Task: estimate the r2SCAN meta-GGA result for Al3GaSb3P in R3m.
Answer: electron effective mass m* 0.15 m0

Task: estimate the HSE06 hybrid DFT result for Gd on Al's site in amorphous Al2O3 (remark: this method failed its lab check; a learned potential made the glass; the carrier often lies away from the defect; often metastable).
Answer: standard deviation of the (0/-1) trap level above E$_V$ among sites 0.33 eV

Q: What does r²SCAN0 give for monoclinic Ba$_2$LaTaO$_6$ in C2/m?
A: The calculated energy gap is 6.2 eV.

Q: What does r2SCAN meta-GGA give for La8Sn5Sb in I-4?
A: The magnetic moment per atom is 0.0 μ_B/atom.

Task: estimate the r2SCAN meta-GGA result for orthorhombic La$_2$CuGa$_3$ in Fmmm.
Answer: mean interband ε″ (800–2500 nm) 29

Q: What does r²SCAN with spin–orbit coupling give for orthorhombic YZnInSe$_3$ in Cmcm?
A: The Seebeck coefficient at zero doping and T = 900 K is -21 μV K⁻¹.

Q: What does r2SCAN meta-GGA give for monoclinic La$_3$Ni in P2$_1$/m?
A: The calculated energy gap is 0.0 eV.

Task: estimate the HISS result for SrCaSn2O6 in Pmc21 (on the lattice of SrCaPb2O6).
Answer: calculated minimum direct band gap 3.710 eV

Measurements on unstrained SrB6 (Pm-3m) find a Debye temperature of 889 K.
Task: estimate the PET-OMat-S (machine-learned potential) result for cubic SrB$_6$ in Pm$\bar{3}$m (constrained to the CaB$_6$ lattice).
Answer: v$_L$ (polycrystal) 9.510 km s⁻¹, transverse sound velocity v$_t$ of the polycrystalline aggregate 5.878 km s⁻¹ and Θ$_D$ (elastic) 890.6 K

As measured, GaAsO4 (P3121) has a = 4.997, c = 11.386 Å (experimental value quoted from Cambon et al.).
Task: estimate the optB86b-vdW result for α-quartz-type GaAsO$_4$.
Answer: unit-cell edge length a 4.970 Å and lattice parameter c 11.506 Å

Task: estimate the r²SCAN shifted to the HSE06 gap result for orthorhombic ScTaPd$_2$Sn$_2$ in Pmn2$_1$.
Answer: calculated E$_{onset}$ − E$_g$ 0.66 eV, E$_{onset}$ (direct absorption, α = 10/μm) 1.55 eV, 589 nm absorption coefficient due to k-conserving transitions 49 per μm and theoretical maximum power conversion efficiency of a 0.5 μm thick solar cell from direct absorption 12.0 %

Task: estimate the DFT (PBEsol) result for hexagonal MoFe$_5$ in P$\bar{6}$2m.
Answer: DOS near E$_F$ (about ±0.2 eV) 1.079 states/eV per atom, spin polarisation in the vicinity of the Fermi level -4.75 % and largest on-site spin moment 0.750 μB

Q: What does r2SCAN meta-GGA give for rhombohedral Ba$_3$Rh$_7$Zn$_2$ in R$\bar{3}$m?
A: The width of the energy range where the principal components of Re ε differ in sign is 0.00 eV and the mean interband ε″ (800–2500 nm) is 46.

Task: estimate the r²SCAN+U result for Bi2FeCrO6 in R3.
Answer: saturation magnetic polarisation J$_s$ 0.19 T

Q: What does vdW-DF-cx give for tetragonal BaMgAg$_2$Al in I$\bar{4}$m2 (uniaxial strain ∥ [110]: +1%)?
A: The DOS near E$_F$ (about ±0.2 eV) is 0.551 states/eV per atom.

Q: What does r²SCAN shifted to the HSE06 gap give for TlBi2InO6 in R3?
A: The static refractive index n(0) is 2.33, the optical permittivity ε$_{opt}$ is 5.43, the refractive index n (λ = 589 nm) is 2.45, the birefringence in the long-wavelength limit is 0.087, the Δn(589 nm) is 0.114 and the Abbe no. is 14.

Q: What does r2SCAN meta-GGA give for triclinic La$_4$CoSi in P$\bar{1}$?
A: The Bader partial charge averaged over La sites is 0.83 e, the Bader partial charge averaged over Co sites is -1.37 e and the Bader partial charge averaged over Si sites is -1.94 e.

Q: What does r2SCAN meta-GGA give for Ti6Ge2Si in P31m?
A: The unit-cell edge length a is 6.887 Å and the lattice parameter c is 3.515 Å.

Q: What does r²SCAN with spin–orbit coupling give for orthorhombic BaCu$_3$InS$_4$ in Ama2 (remark: The undoped crystal's own electrons and holes change the coefficient by 10 μV/K or more up to 10¹⁸ per cm³ at 900 K, and the second set's often at heavier doping and lower temperature too. Those values hang on the gap, and on giving electrons and holes the same relaxation time. r2SCAN usually makes a gap too narrow. HSE06 gives these bands a gap of 2.03 eV)?
A: The intrinsic Seebeck coefficient at 600 K with DOS scattering is -948 μV K⁻¹ and the intrinsic Seebeck coefficient at 900 K with DOS scattering is -627 μV K⁻¹.

Q: What does r2SCAN meta-GGA give for monoclinic LuRhF$_7$ in P2$_1$?
A: The per-atom electron population of the occupied F(2p) states is 5.5 and the mean energy of the filled fluorine 2p states measured from the valence band edge is -3.63 eV.

Q: What does HSE06 hybrid DFT give for orthorhombic Lu$_2$HfSnS$_6$ in Fdd2?
A: The calculated minimum vertical gap between the valence and conduction bands is 2.06 eV.

Q: What does r2SCAN meta-GGA give for tetragonal Hf$_3$MnRh$_2$ in P4/mmm?
A: The CIELAB lightness L* is 74, the a* is 2, the b* (CIELAB color) is -1 and the chroma (C*$_{ab}$) is 2.

Q: What does r2SCAN meta-GGA give for trigonal MgPd$_2$Al$_2$ in P$\bar{3}$m1?
A: The wavelength of the reflectance dip is 520 nm and the R$_{min}$ at the reflectivity dip is 39 %.

Q: What does r²SCAN+rVV10 give for triclinic C$_{24}$H$_{20}$Mn$_3$N$_{10}$O$_{10}$ in P$\bar{1}$?
A: The B$_0$ is 20 GPa.

Task: estimate the SevenNet-0 (machine-learned potential) result for tetragonal MgCu$_2$SnSe$_4$ in I$\bar{4}$ (strained +1.5% in shear between [110] and [001]).
Answer: lowest ω$_{opt}$(Γ) (< 0 if imaginary) 47.19 cm⁻¹

In the lab, SbAs3S4F6 (Pbcm) shows a volume of 21.02 Å³/atom (diffraction).
Q: What does r²SCAN+rVV10 give for orthorhombic SbAs$_3$S$_4$F$_6$ in Pbcm?
A: The mean atomic volume is 20 Å^3/atom.

Task: estimate the r²SCAN+U result for Rb4LiNp3O12 in I4/mmm.
Answer: E$_{form}$ -2.6 eV/atom

Task: estimate the HSE06 hybrid DFT result for monoclinic CrV$_2$S$_4$ in C2/m.
Answer: calculated minimum vertical gap between the valence and conduction bands 1.22 eV

Task: estimate the HSE06 hybrid DFT result for perovskite BaHfS$_3$.
Answer: calculated minimum vertical gap between the valence and conduction bands 2.04 eV

Q: What does r²SCAN, Reuss's bound at 300 K give for LaMoBO6 in P21?
A: The bulk modulus (Reuss bound) at room temperature calculated with r²SCAN is 91.3 GPa.

Task: estimate the PET-OMat-S (machine-learned potential) result for tetragonal MnFeGe$_2$ in P4/mmm.
Answer: E$_{form}$ 0.0 eV/atom

Q: What does r2SCAN meta-GGA give for orthorhombic Ta$_2$CrSi$_6$ in C222?
A: The Cr quadrupolar coupling constant C$_Q$ (absolute value) is 5.83 MHz and the highest pure quadrupole resonance frequency of chromium is 2.92 MHz.